Crystal; Symmetry; Theory; Atomic volume [Å^3/atom]; lab value
C6H2BrF3; #7; r2SCAN+rVV10; 12; volume 13.12 Å³/atom (120 K, diffraction)
BiSnSb; #156; r2SCAN+rVV10; 30; -